Strontium
Atomic electron affinity: 0.052 eV

Zinc
Atomic electron affinity: no stable anion

Thorium
Atomic electron affinity: 0.61 eV

Europium
Atomic electron affinity: 0.12 eV